| Formula | Symmetry | System | Theory | Result | experiment |
|---|---|---|---|---|---|
| HfN | P63/mmc | - | GGA-PBEsol | N(E) within ~0.2 eV of E_F 0.267 states/eV per atom | - |
| rock-salt TiC | Fm-3m | -1.5% uniaxial strain along [111] | PW91 | N(E) within ~0.2 eV of E_F 0.146 states/eV per atom | - |
| IrCuAl2 | P4/mmm | on the lattice of NiCuAl2 | r²SCAN | N(E) within ~0.2 eV of E_F 0.232 states/eV per atom; Fermi velocity averaged over the Fermi surface 7.739 10⁵ m/s | - |
| YAl2 | Fd-3m | - | optB88-vdW | N(E) within ~0.2 eV of E_F 0.626 states/eV per atom | - |
| Cu | Fm-3m | +1.6% biaxial strain in the (001) plane, other dimensions held | GGA-PBE | N(E) within ~0.2 eV of E_F 0.309 states/eV per atom; Fermi velocity averaged over the Fermi surface 10.83 10⁵ m/s; Drude plasma energy ħω_p averaged over directions 8.845 eV; Drude plasma frequency for light polarized in the basal plane 8.853 eV; intraband plasma frequency ω_p (E ∥ c) 8.830 eV; bulk resistivity × MFP, directional mean 6.904 10⁻¹⁶ Ω m² | unstrained Cu (Fm-3m): plasma energy 9.3 eV (bulk, Drude parameter), plasma energy 8.8 eV (Drude fit to optical data), plasma energy 9.04 eV (unscreened Drude value) |
| α-Sn | - | -2% biaxial strain in the (001) plane | DFT-LDA | N(E) within ~0.2 eV of E_F 0.050 states/eV per atom; E_strained − E_unstrained 5.946 meV atom⁻¹; average in-plane normal stress (+ tensile, − compressive) -1.439 GPa | - |
| NbS2 | - | two-dimensional structure, two layers, parallel, S over S | PBE+D3(BJ) | N(E) within ~0.2 eV of E_F 0.838 states/eV per atom; bilayer binding energy 0.383 J/m2 | - |
| PtAl2 | Fm-3m | on the lattice of PtSn2 | PBEsol+SOC | N(E) within ~0.2 eV of E_F 0.472 states/eV per atom; Fermi velocity averaged over the Fermi surface 8.751 10⁵ m/s | - |
| TiCu | P4/nmm | on the lattice of TiAu | BLYP+SOC | N(E) within ~0.2 eV of E_F 0.720 states/eV per atom; Fermi velocity averaged over the Fermi surface 3.187 10⁵ m/s | - |
| Pt | Fm-3m | at 5 GPa | GGA-PBEsol | N(E) within ~0.2 eV of E_F 1.743 states/eV per atom; Fermi velocity averaged over the Fermi surface 4.410 10⁵ m/s; shear modulus (VRH average) 74.41 GPa; isotropic Young's modulus in the Voigt–Reuss–Hill (VRH) scheme 207.0 GPa; stiffness matrix element C11 392.0 GPa; stiffness matrix element C12 279.1 GPa | Pt (cubic, Fm-3m) at ambient pressure: C11 347 GPa (single crystal, 298 K); Pt (fcc, Fm-3m) at ambient pressure: shear modulus 61 GPa (commercial purity), Young's modulus 173 GPa (293 K), C12 251 GPa |
| Pt2Al3 | P-3m1 | +0.5% uniaxial strain along [0001] | DFT-LDA | N(E) within ~0.2 eV of E_F 0.172 states/eV per atom | - |
| ScAl3 | Pm-3m | on the lattice of LiAl3 | GGA-PBEsol | N(E) within ~0.2 eV of E_F 0.292 states/eV per atom; Fermi velocity averaged over the Fermi surface 8.013 10⁵ m/s; Drude plasma energy ħω_p averaged over directions 5.885 eV; bulk resistivity × MFP, directional mean 12.76 10⁻¹⁶ Ω m² | - |